Computed values

PBEsol run on CdZn3STe3 (space group R3m) finished: lowest optical phonon at the zone centre (negative if imaginary) = 49.36 cm⁻¹
r²SCAN run on BaO7Si2Ti (space group P4/mbm) finished: volume = 13.7 Å³/atom; vs experimental value: BaO7Si2Ti (P-1): volume 13.37 Å³/atom (295 K, diffraction)